First-principles data

We ran r²SCAN on La2Ni3Zn (Fmmm, orthorhombic) and found that its unscreened Drude ħω_p is 3.30 eV, its smallest principal value of unscreened ħω_p is 3.25 eV, its lowest plasmon frequency is 12.01 eV, its plasmonic FOM (−Re ε/Im ε) at 633 nm is 0.11, its solar absorptance αs (opaque) is 39 % and its daylight transmission at 10 nm thickness is 20 %.
We ran r2SCAN shifted to the HSE06 gap on YTa(PO4)2(SO4) (Cc, monoclinic) and found that its index of refraction along b at a wavelength of 589 nm is 1.66, its n at 589 nm along the indicatrix axis 4° from the crystallographic c axis is 1.66 and its n (λ = 589 nm, E nearly ⊥ bc) is 1.68.
We ran r2SCAN+rVV10 on C18H18SiSn (P-1) and found that its per-atom electron population of the occupied C(2p) states is 3.2, its occupied C 2p band center relative to the valence band maximum is -4.21 eV, its per-atom electron population of the occupied H(1s) states is 0.8 and its occupied H 1s band center relative to the valence band maximum is -4.68 eV.
We ran HSE on In4GaP4As (I-4m2, tetragonal) (at 1 gigapascals) and found that its calculated minimum vertical band gap is 1.317 eV.
When ScGaO3 (P6_3cm, hexagonal) is calculated with DD-RSH-CAM with spin-orbit coupling, the calculated DD-RSH-CAM direct–fundamental gap difference Eg,dir − Eg is 0.15 eV.
When chromatite (calcium chromate) is calculated with LAK, the calculated E_gap is 2.47 eV.
We ran r2SCAN+rVV10 on a (213)-oriented surface of KSn2Br5 (I4/mcm, tetragonal) and found that its surface formation energy is 0.25 J m-2.
When unstrained SrSnO3 (perovskite, Pnma) is measured, the optical gap is 4.06 eV. We ran evGW0@r2SCAN on strontium stannate (Imma, orthorhombic) (under uniaxial strain of +3.6% in the [010] direction) and found that its calculated E_gap is 3.73 eV.
We ran HSE on Cs2TlInCl4 (P2/m, monoclinic) (remark: without LO-TO splitting) and found that its highest-frequency Γ mode without LO–TO splitting is 137 cm⁻¹.
When Sn3Te2Cl2 (C2/m, monoclinic) is calculated with r2SCAN+rVV10, the me* is 0.17 m0.
When Tm2SiO5 (P21/c) is calculated with r²SCAN, the Pugh ratio (K/G) is 2.26, the longitudinal sound velocity is 4.91 km s⁻¹, the speed of sound (transverse waves) is 2.59 km s⁻¹, the Debye velocity is 2.90 km s⁻¹, the Debye temperature is 376 K and the minimum lattice thermal conductivity is 1.1 W/m-K.
In experiments on RhSbTe (pyrite type), the density is 8.96 g/cm³ (298 K, X-ray density). When RhSbTe (P213) is calculated with r2SCAN+rVV10, the calculated density is 8.83 g/cc, the energy relative to competing phases is -67 meV atom⁻¹ and the cohesive energy (E_coh) is 4.28 eV atom⁻¹.
We ran r²SCAN on Ir5Sn7 (I4mm) and found that its K0 is 156 GPa.
When RbTiPo2 (C2/c, monoclinic) is calculated with r2SCAN+rVV10 shifted to the HSE06 gap, the index of refraction at 589 nm along a principal axis tilted 3° from b is 2.71, the n (λ = 589 nm, E nearly ⊥ bc) is 2.86 and the n at 589 nm along the indicatrix axis 6° from the crystallographic c axis is 3.20.
We ran r²SCAN on BaMg2Si2O7 (C2/c, monoclinic) and found that its vibrational free energy at 50 K is 83 meV atom⁻¹, its vibrational free energy at 100 K is 81 meV atom⁻¹, its vibrational free energy at 200 K is 73 meV atom⁻¹, its vibrational free energy at 298 K is 58 meV atom⁻¹, its vibrational free energy at 600 K is -20 meV atom⁻¹ and its vibrational free energy at 1000 K is -177 meV atom⁻¹.
In experiments on GeO2 (P42/mnm), the band gap is 4.68 eV (rutile, 10 K, optical absorption). We ran HSE on rutile GeO2 (P42/mnm) and found that its calculated E_gap is 3.74 eV.